DFT results

When cerium tetrabromide (P2/c, #13) is calculated with r²SCAN+rVV10, the calculated smallest direct gap is 1.21 eV.
We ran r²SCAN+rVV10 on W5Si3(110) (I4/mcm) on W2B(211) (I4/mcm) and found that its W_sep is 5.09 J/m², its shortest nearest-neighbor distance across the interface is 2.08 Å and its Φ(W5Si3) − Φ(W2B) is -0.190 eV.
We ran r2SCAN on Nb3Ru4Zn (P4/mmm, #123) and found that its principal component of the electric field gradient at the ruthenium site is 1.72 ×10²¹ V/m², its quadrupole asymmetry parameter for ruthenium is 0.76, its magnitude of CQ(Ru) is 19.2 MHz, its highest Ru NQR frequency is 5.28 MHz, its principal component of the electric field gradient at the zinc site is 0.05 ×10²¹ V/m² and its quadrupole asymmetry parameter for zinc is 0.00.
We ran r²SCAN+SOC on L12 CrPt3 (Pm-3m, #221) ((001) in-plane biaxial strain of +1.5%) and found that its near-Fermi-level density of states (DOS, window half-width ≈ 0.2 eV) is 1.223 states/eV per atom, its largest atomic spin magnetic moment is 3.252 Bohr magnetons and its highest atom-resolved orbital moment mL in absolute value is 0.149 Bohr magnetons. When unstrained CrPt3 (Pm-3m) is measured, the ordered moment is 2.88 μB (for Cr, polarized neutron diffraction).
When a native Mg interstitial in β-magnesium sulfate (optimal growth conditions for forming the defect) is calculated with r²SCAN with HSE06 band edges (remark: further charges may be stable), the energy of formation for net charge +2 with the electron chemical potential at the VBM is -5.18 eV, the energy of formation for net charge +1 with the electron chemical potential at the VBM is -0.33 eV and the energy of formation for net charge 0 with the electron chemical potential at the VBM is 3.73 eV.
We ran r2SCAN on CaLa2InC (P4/mmm, #123) and found that its abs. cross section per particle volume (small sphere in water, 400–700 nm) is 19 μm²/μm³ and its abs. cross section per particle volume (small sphere in water, 700–1350 nm) is 8.8 μm²/μm³.
When TaSnSSe3 (P3m1, #156) is calculated with rVV10, the near-Fermi-level density of states (DOS, window half-width ≈ 0.2 eV) is 0.614 states/eV per atom.
When Cs3NaCr2O8 (P-3m1, #164) is calculated with r²SCAN shifted to the HSE06 gap, the n⊥c (λ = 589 nm) is 1.89 and the real part of the refractive index for E ∥ c at 589 nm is 1.91.